We ran LDA on an ultrathin sheet of gallium(II) sulfide and found that its E<sub>vac</sub> − E<sub>VBM</sub> is 6.49 eV.
We ran r2SCAN on Al1 Cu1 Mg1 (space group P-62m) and found that its magnetic moment per atom is 0.00 Bohr magnetons per atom.
When the (001) surface of rutile HfO2 (space group P42/mnm) (6.4 Å film) is calculated with RPBE, the calculated minimum vertical band gap is 4.440 eV. In experiments on bulk HfO2 (monoclinic, P21/c), the smallest direct gap is 5.61 eV (powder, 300 K, diffuse reflectance).
We ran HSE06 on wurtzite boron phosphide and found that its calculated minimum vertical band gap is 3.669 eV. In experiments on BP (F-43m), the smallest direct gap is 4.25 eV (film, photo- and electroreflectance).